First-principles data

[PET-MAD-S 1.6+D3(BJ) (machine-learned potential)] MgNb2S4 (Pnnm): energy of formation = -1.6 eV per atom
[DFT (r2SCAN)] tetragonal AuCu₂Zr₃ (P4mm): plasma frequency = 3.05 eV, rms Fermi velocity = 3.30 ×10⁵ m/s, resistivity times mean free path = 18.8 ×10⁻¹⁶ Ω m², lowest plasma frequency = 2.33 eV, highest plasma frequency = 3.35 eV, resistivity times mean free path along best axis = 15.4 ×10⁻¹⁶ Ω m²
[DFT (r2SCAN)] orthorhombic tantalum(V) oxide (Ta₂O₅) (Pmmn): lattice thermal conductivity along a at 300 K by the Boltzmann equation in r2SCAN = 10.19 W/(m K), lattice thermal conductivity along b at 300 K by the Boltzmann equation in r2SCAN = 4.77 W/(m K), lattice thermal conductivity along c at 300 K by the Boltzmann equation in r2SCAN = 17.51 W/(m K), free path beyond which half of the heat is carried at 300 K by the Boltzmann equation in r2SCAN = 15.6 nm, mean lattice thermal conductivity with one isotope of each element at 300 K by the Boltzmann equation in r2SCAN = 10.83 W/(m K), share of the heat-carrying phonons' scattering that is by four-phonon collisions at 300 K by the Boltzmann equation in r2SCAN = 10.4 % [observed: Ta2O5 (phase not stated): thermal conductivity = 0.12 W/(m K) (cross-plane, 0.5-2.0 um sputtered film on silicon)]
[PET-OMat-S+D3(BJ) (machine-learned potential)] post-perovskite calcium tin oxide, under uniaxial strain of -2% in the [100] direction: energy relative to the unstrained cell = 5.049 meV/atom, uniaxial stress, positive in tension = -6.662 GPa
[r²SCAN+U] rhombohedral nickelic sulfate (Ni₂(SO₄)₃) (R-3): electron mass (in the ab plane) = 9.3 m_e, electron mass (along c) = 9.2 m_e
[hybrid DFT (HSE06)] orthorhombic Pb₃Sn₃C₄Ge₂ (Pmm2), -3% axial strain along [100] at fixed cross-section: calculated band gap = 0.0 eV
[DFT (r2SCAN)] monoclinic W₂EuKO₈ (C2/c): sizes of spin moments (with spin-orbit coupling, Eu) = 5.89 μB
[DFT (r2SCAN)] Ba2ZnF6 (Cmce): shear modulus = 29.5 GPa, Young's modulus = 77.6 GPa, Poisson ratio = 0.32, density = 5.56 g/cm³, hydrostatic bulk modulus = 70.1 GPa, universal anisotropy index = 0.37
[HSE06 + spin-orbit coupling] orthorhombic C₄H₇ClN₂Na₂O₄S (Imma), electron carriers: highest power factor over relaxation time (300 K) = 7.2 ×10¹⁰ W/(m K² s), highest power factor over relaxation time (600 K) = 13 ×10¹⁰ W/(m K² s), highest power factor over relaxation time (900 K) = 15 ×10¹⁰ W/(m K² s)
[DFT (LDA)] tetragonal NaCsH₂I₄ (I422): volume = 33 Å³ per atom
[DFT (r2SCAN)] monoclinic Pt₈Rh₂Zr (C2/m): mean Bader charge (Zr) = 1.95 e, mean Bader charge (Rh) = 0.22 e, mean Bader charge (Pt) = -0.30 e
[hybrid DFT (HSE06)] cubic hafnium monosilicide (HfSi) (F-43m): energy of formation = 0.5 eV per atom [observed: HfSi (Pnma): formation enthalpy = -0.73719 eV/atom]
[DFT (r2SCAN)] monoclinic RhYbLa₂O₆ (P2₁/c): other spins edge below the valence band top = 0.02 eV, other spins edge above the conduction band bottom = 1.79 eV
[DFT (r2SCAN)] orthorhombic Zn₄IrNi₃ (Pmmm): unscreened plasma energy of free electrons = 4.83 eV, least unscreened plasma energy over polarisations = 4.50 eV, lowest plasmon = 13.51 eV, plasmonic quality −ε1/ε2 at 633 nm = 0.34, sunlight absorbed by an opaque piece = 39 %, daylight through a 10 nm film = 27 %
[r²SCAN + spin-orbit coupling] tetragonal Rh₅FeTi₄ (P4/mmm): magnetic anisotropy constant = -0.38 MJ/m³, magnetic anisotropy energy = -0.34 meV per magnetic atom, spin magnetisation = 0.27 T
[DFT (r2SCAN)] tetragonal Am₂MnO₂Se₂ (P-4m2): volume = 20 Å³ per atom
[DFT (r2SCAN)] hexagonal Pd₂RuSc₆ (P-62m): net moment = 0.0 μB per atom
[r²SCAN+rVV10] monoclinic palladium(II) selenite (PdSeO₃) (P2₁/m): exfoliation energy = 25.8 meV/Å², exfoliation energy = 64 meV/atom, layer ionisation energy = 5.50 eV, layer electron affinity = 4.04 eV
[r²SCAN+rVV10] Bi2Se4Cl7 (P-1): energy of formation = -0.8 eV per atom
[r²SCAN with HSE06 band edges] rhombohedral Al₃LiCs₂F₁₂ (R-3m), Mg_Li, growth conditions giving the lowest defect formation energy: formation energy with Fermi level at valence band top (charge +1) = -7.20 eV, formation energy with Fermi level at valence band top (charge -1) = 10.41 eV
[DFT-PBEsol] α-trimagnesium dibismuthide (P-3m1): bulk modulus = 40 GPa [observed: bulk modulus = 38.4 GPa (resonant ultrasound spectroscopy)]
[r²SCAN+rVV10] Ni₃Se₂(11-20) (R32) on a LiOH(001) (P4/nmm) substrate (remark: this method failed a lab check: work of separation): work of separation = 0.59 J/m²
[r²SCAN+rVV10] C2H6Cl5TaTe (Cmc21), at 4 GPa: hole mass (harmonic mean over directions) = 1.262 m_e
[r²SCAN+rVV10 with HSE06 band edges] orthorhombic SnBa₃TeS₄ (Cmcm), F_S, at (0, 0.11, 0.55), Wyckoff 8f: zero phonon line (hole capture at charge 0) = 1.42 eV, relaxation energy (hole capture at charge 0) = 1.38 eV
[DFT (r2SCAN)] rhombohedral ZrRb₂Te₃O₁₂ (R-3m): hole mass (in the ab plane) = 6.1 m_e, hole mass (along c) = 1.4 m_e
[r²SCAN + spin-orbit coupling] tetragonal Ni₄TiHf₂Sb₄ (I-42m) (remark: The undoped crystal's own electrons and holes change the coefficient by 10 μV/K or more up to 10¹⁸ per cm³ at 600 K and up to 10¹⁹ at 900 K, and the second set's often at heavier doping and lower temperature too. Those values hang on the gap, and on giving electrons and holes the same relaxation time. HSE06 gives these bands a gap of 0.73 eV): undoped conductivity over relaxation time (300 K) = 1.4e-05 ×10¹⁸ per Ω m s, undoped conductivity over relaxation time (600 K) = 0.022 ×10¹⁸ per Ω m s, undoped conductivity over relaxation time (900 K) = 0.33 ×10¹⁸ per Ω m s
[DFT (r2SCAN)] hexagonal SnTa₃C₂ (P6₃/mmc): absorption of a small sphere in water (400 to 700 nm) = 15 μm²/μm³, absorption of a small sphere in water (700 to 1350 nm) = 3.8 μm²/μm³
[DFT (r2SCAN)] tetragonal ZnNa₂SiS₄ (I-4): mean electron mass = 0.32 electron masses
[DFT (r2SCAN)] monoclinic Sc₆SbAs₃S₂ (C2/m): reflectance (450 nm) = 37 %, reflectance (550 nm) = 34 %, reflectance (633 nm) = 32 %, reflectance (650 nm) = 32 %
[r²SCAN+U] triclinic Mn₃O₅F (P-1): mean Bader charge (Mn) = 2.01 e, mean Bader charge (O) = -1.06 e, mean Bader charge (F) = -0.74 e
[DFT (r2SCAN)] CaSn7 (Fm-3m): shear modulus = 16.9 GPa, Young's modulus = 45.6 GPa, Poisson ratio = 0.35, density = 6.69 g/cm³, hydrostatic bulk modulus = 50.1 GPa, universal anisotropy index = 0.65
[DFT-PBEsol] tetragonal AlGa₂N₃ (I-4m2), -2.25% biaxial (110) strain at constant perpendicular cell length (remark: without LO-TO splitting): top optical phonon = 771 cm⁻¹